Simulation summary

When ordered Hf0.5Zr0.5O2 (space group P-4m2) (at a temperature of 300 K) is calculated with r²SCAN, the κ_L is 3.5 W m⁻¹ K⁻¹, the phonon thermal conductivity of the isotopically pure crystal is 3.5 W m⁻¹ K⁻¹, the lattice thermal conductivity at a grain size of 100 nm is 3.4 W m⁻¹ K⁻¹, the lattice contribution to the thermal diffusivity is 1.3 mm²/s, the volumetric specific heat at constant volume is 2.81 MJ/(m³ K) and the C_v-weighted anharmonic phonon linewidth as % of frequency is 7.1.

We ran r²SCAN+rVV10 on Hg2MnZnS2Se2 (space group P1) ((001) plane strained biaxially by +1.5%) and found that its largest on-site spin moment is 4.378 μ_B.

We ran r²SCAN on the Ca-Pt-Cu-Sn compound Ca2Pt4CuSn3 (space group P-4m2) and found that its formation enthalpy is -0.72 eV/atom.

When Li2MnCr(PO4)2 (space group P21/m) is calculated with r²SCAN+U, the energy above the convex hull is 23 meV per atom and the mass density is 3.44 g/cm³.

We ran HSE on TlFeVSe3 (space group P21/m) and found that its calculated direct band gap is 0.84 eV and its bandgap calculated with spin–orbit coupling (SOC) is 0.76 eV.

We ran HSE on a fluorine–sulfur defect pair (F_i–S_C) in 4H-SiC (space group P63mc) and found that its (3+/1+) thermodynamic transition level above the valence band edge is 0.06 eV, its (3+/1+) thermodynamic transition level below the conduction band edge is 3.08 eV, its (1+/0) thermodynamic transition level above the valence band edge is 2.89 eV, its (1+/0) thermodynamic transition level below the conduction band edge is 0.25 eV, its (0/1-) thermodynamic transition level above the valence band edge is 3.13 eV and its (0/1-) thermodynamic transition level below the conduction band edge is 0.01 eV.

We ran GGA-PBEsol on Au2Cu3 (space group I4/mmm) (at 6 GPa) and found that its lowest q = 0 optical phonon frequency ν_opt (minus sign if imaginary) is 89.63 cm^-1.

We ran r²SCAN on the Ba-Cu-Ga compound BaCu4Ga4 (space group I4/m) and found that its zz component of the Ba electric-field-gradient tensor in its principal axis system is 11.1 ×10²¹ V/m², its EFG asymmetry (Ba) is 0.00, its size of the Ba NMR quadrupolar coupling C_Q is 63.6 MHz, its frequency of the uppermost Ba NQR line is 31.8 MHz, its zz component of the Cu electric-field-gradient tensor in its principal axis system is 4.10 ×10²¹ V/m² and its EFG asymmetry (Cu) is 0.05.

As measured, Li2PdAl (F-43m) has a volume of 13.72 Å³/atom (diffraction). When the Li-Pd-Al compound Li2PdAl (space group F-43m) is calculated with LDA, the V/N is 13.4 Å3/atom.

When C8H9BrOS (space group P-1) is calculated with r²SCAN+rVV10, the bulk modulus B_0 is 12 GPa.

We ran r²SCAN on the Ti-V-Cu compound Ti2VCu (space group P4/mmm) and found that its C_abs/V of a small sphere in water (400–700 nm) is 13 μm²/μm³ and its C_abs/V of a small sphere in water (700–1350 nm) is 5.8 μm²/μm³.

When Sr2SnSe2S2 (space group Ama2) is calculated with a model fitted to full electron-phonon transport (PBEsol, on bands fitted to HSE06's, with spin-orbit coupling), the peak directionally averaged thermoelectric power factor for holes, predicted by a model fit to full matrix elements is 3.8 μW/(cm K²) and the maximum n-type power factor (direction-averaged, from a model fitted to full matrix elements) is 2.3 μW/(cm K²).

We ran r²SCAN+U on MgVSi2O6 (space group C2/c) (at a temperature of 300 K) and found that its phonon thermal conductivity in the a direction inside one 100 nm grain is 5.5 W m⁻¹ K⁻¹, its single-grain lattice thermal conductivity κ_l (b axis, 100 nm grain) is 4.7 W m⁻¹ K⁻¹ and its lattice thermal conductivity along the c axis within a single 100 nm grain is 8.7 W m⁻¹ K⁻¹.

When scandium platinum phosphide (ScPtP) (space group Pnma) is calculated with r²SCAN, the scandium 3d density of states at the Fermi energy per eV per scandium atom is 0.10, the platinum 5d density of states at the Fermi energy per eV per platinum atom is 0.026 and the phosphorus 3p density of states at the Fermi energy per eV per phosphorus atom is 0.014.

When titanium molybdenum fluoride (TiMoF6) (space group C2/m) is calculated with HSE, the calculated bandgap is 3.08 eV.

We ran r²SCAN on InAl2BSb4 (space group R3m) and found that its density of states within about 0.2 eV of the Fermi energy is 0.053 states/eV per atom.

When Ni2AuSn4 (space group R-3m) is calculated with r²SCAN, the highest phonon energy ħω_max is 26 meV.

We ran r²SCAN on thorium palladium silicide (ThPd2Si2) (space group I4/mmm) and found that its linear strain along a (%) per 1% increase in volume is 0.37 and its Δc/c_0 in percent at a ΔV/V_0 of 1% is 0.27.

When strontium copper rhodium oxide (Sr2CuRh3O8) (space group Cm) is calculated with r²SCAN, the bulk modulus B_0 is 106 GPa.

When iron iridium chloride (Fe2IrCl8) (space group Cm) is calculated with r²SCAN+U+rVV10 shifted to the HSE06 gap, the calculated absorption onset relative to the band gap is 0.26 eV, the energy at which direct absorption first reaches 10 per micrometre is 1.89 eV, the coefficient of direct absorption for 589 nm light is 8.8 per μm and the ideal solar cell efficiency η (thickness L = 0.5 μm, direct absorption) is 25.2 %.

When strontium calcium silicide (Sr2Ca3Si4) (space group P21/c) is calculated with r²SCAN, the zz component of the Sr electric-field-gradient tensor in its principal axis system is 6.18 ×10²¹ V/m², the EFG asymmetry (Sr) is 0.36, the size of the Sr NMR quadrupolar coupling C_Q is 45.6 MHz and the frequency of the uppermost Sr NQR line is 7.52 MHz.

We ran r²SCAN+U on MnSiO3 clinopyroxene (at a temperature of 300 K) and found that its lattice thermal conductivity along the a axis is 3.5 W m⁻¹ K⁻¹, its κ_L along b is 2.8 W m⁻¹ K⁻¹ and its phonon thermal conductivity parallel to c is 5.5 W m⁻¹ K⁻¹.

When Sc5Sb4Se (space group I4/m) is calculated with M11-L, the density of states within about 0.2 eV of the Fermi energy is 0.346 states/eV per atom.

We ran r²SCAN+rVV10 on Y2ScZrSb2 (space group Immm) and found that its formation enthalpy is -0.97 eV/atom.

We ran MACE-MPA-0 (machine-learned potential) on the Mo-Ru-Rh-Al compound Mo2Ru4RhAl (space group R-3m) and found that its bulk modulus B_0 is 307 GPa.

We ran r²SCAN+rVV10 on a configurationally random alloy of ZrTeSe (space group P-3m1) and found that its mixing enthalpy ΔH_mix is 11.1 meV per atom, its mixing enthalpy interaction parameter is 0.066 eV per shared site, its mass density is 5.73 g/cm³ and its (V − V_Vegard)/V_Vegard is 2.0 %.

We ran HSE on lithium platinum oxide (Li5PtO5) (space group C2/m) and found that its calculated band gap in one spin channel is 1.46 eV.

When magnesium hafnium carbide (MgHf2C) (space group P63/mmc) is calculated with derived from VASP (r²SCAN) and from the RPA on formation and cohesion (on r²SCAN's orbitals), the shift in formation energy E_f on going from DFT to RPA is 0.056 eV/atom.

When ScHfAl2 (space group Cmmm) is calculated with r²SCAN, the elastic stiffness constant C11 is 159 GPa, the elastic stiffness constant C12 is 80.0 GPa, the elastic stiffness constant C13 is 55.3 GPa, the elastic stiffness constant C22 is 136 GPa, the elastic stiffness constant C23 is 71.0 GPa and the elastic stiffness constant C33 is 177 GPa.

We ran r²SCAN on the 193Ir nuclear gamma resonance (NGR) spectrum of Ca-Ir-Al compound CaIr2Al10 (space group Cmcm) and found that its Ir isomer shift relative to Ir metal is 0.19 mm/s.

We ran r²SCAN+rVV10 on C16H20FeLiN (space group P-1) and found that its zz component of the N electric-field-gradient tensor in its principal axis system is -10.4 ×10²¹ V/m², its EFG asymmetry (N) is 0.02, its size of the N NMR quadrupolar coupling C_Q is 5.13 MHz and its frequency of the uppermost N NQR line is 3.88 MHz.

We ran HSE on KNa2AsS4 (space group I-42m) and found that its calculated bandgap is 3.12 eV.